Q: What does HSE06 hybrid DFT give for tetragonal FeNi$_{4}$Pt$_{4}$Ru (P4mm)?
A: The atomic volume is 13.3 A^3/atom.

Q: What does MACE-MPA-0+D3(BJ) (machine-learned potential) give for orthorhombic chlorogermane (Cmc2$_{1}$) (at a pressure of 2 GPa)?
A: The atomic volume is 14.8 A^3/atom.

Q: What does r2SCAN meta-GGA give for tetragonal Ag$_{3}$GaSr$_{2}$Zn$_{4}$ (P-4m2)?
A: The minimum silver–zinc bond distance d$_{min}$ is 2.61 Å, the minimum zinc–gallium bond distance d$_{min}$ is 2.61 Å and the minimum strontium–zinc bond distance d$_{min}$ is 3.41 Å.

Q: What does r2SCAN meta-GGA give for tetragonal Al$_{2}$CuPt$_{3}$ (P4/mmm)?
A: The K$_{0}$ is 205 GPa.

Task: estimate the r2SCAN meta-GGA result for triclinic Ag$_{3}$CuIn (P-1).
Answer: 3d orbital population per Cu atom (occupied states) 9.8, DOS-weighted average of E − E$_{F}$ over occupied Cu 3d states -2.76 eV, 4d orbital population per Ag atom (occupied states) 9.8, DOS-weighted average of E − E$_{F}$ over occupied Ag 4d states -5.10 eV, 5s orbital population per In atom (occupied states) 1.3 and DOS-weighted average of E − E$_{F}$ over occupied In 5s states -6.11 eV

Q: What does r2SCAN meta-GGA give for orthorhombic Cu$_{2}$O$_{7}$Sr$_{2}$Y$_{2}$ (Ima2)?
A: The theoretical bandgap is 0.50 eV.

Q: What does r2SCAN+D4 give for bixbyite indium oxide?
A: The average electronic part of the relative permittivity is 4.318, the polarization-averaged long-wavelength refractive index is 2.078 and the refractive index difference n$_{e}$ − n$_{o}$ is 0.000.
Experiment gives it an electronic permittivity of 4.5 and a refractive index of 2.093 (at 589.3 nm, minimum-deviation prism).

Q: What does r2SCAN+rVV10 give for orthorhombic zirconium pentatelluride (Cmcm)?
A: The Zr phonon band center is 174 cm⁻¹ and the Te phonon band center is 99 cm⁻¹.

Task: estimate the mBJ result for monoclinic Pt$_{4}$S$_{10}$Sn (C2/m) (at a pressure of 6 GPa).
Answer: theoretical lowest direct band-gap energy E$_{dir}$ 0.883 eV

Q: What does r2SCAN+rVV10 give for Fm-3m Pt(100) on P-4m2 InGaSb2(001) [zincblende (100)] (remark: this method failed a lab check: work of separation)?
A: The work of separation (WoS) is 3.13 J/m².

Q: What does r2SCAN+rVV10 give for a-In$_{35.7}$Zn$_{5.3}$O$_{58.9}$ (remark: a learned potential made the glass)?
A: The Cahill-Pohl lower limit to the thermal conductivity at room temperature is 0.89 W/m-K, the Cahill minimum lattice thermal conductivity κ$_{min}$ at high temperature is 0.99 W/m-K, the longitudinal sound velocity is 5.02 km s⁻¹ and the S-wave velocity is 2.47 km s⁻¹.

Task: estimate the r2SCAN meta-GGA result for triclinic F$_{6}$PbRu (P-1).
Answer: formation energy from the elements -2.22 eV atom⁻¹

Q: What does r2SCAN+rVV10 give for monoclinic BaF$_{8}$Sb$_{2}$ (C2/m)?
A: The average Bader volume of Ba is 25.3 Å^3, the average Bader volume of Sb is 16.8 Å^3 and the average Bader volume of F is 13.8 Å^3.

Task: estimate the r2SCAN+U result for triclinic O$_{13}$Si$_{4}$V$_{4}$ (P-1).
Answer: C$_{44}$ 42.8 GPa, C$_{55}$ 44.1 GPa, C$_{66}$ 56.6 GPa, C$_{14}$ 5.5 GPa, C$_{15}$ -5.0 GPa and C$_{16}$ 6.0 GPa

Task: estimate the rev-vdW-DF2 result for trigonal AsInSr (P3m1).
Answer: theoretical lowest direct band-gap energy E$_{dir}$ 0.855 eV

Task: estimate the vdW-DF-cx result for O substituting for N (next to 3 Ta and 3 V) in TaNbV2N4 (P-6m2) (1 in 16).
Answer: density of states within about 0.4 eV of the Fermi energy 0.313 states/eV per atom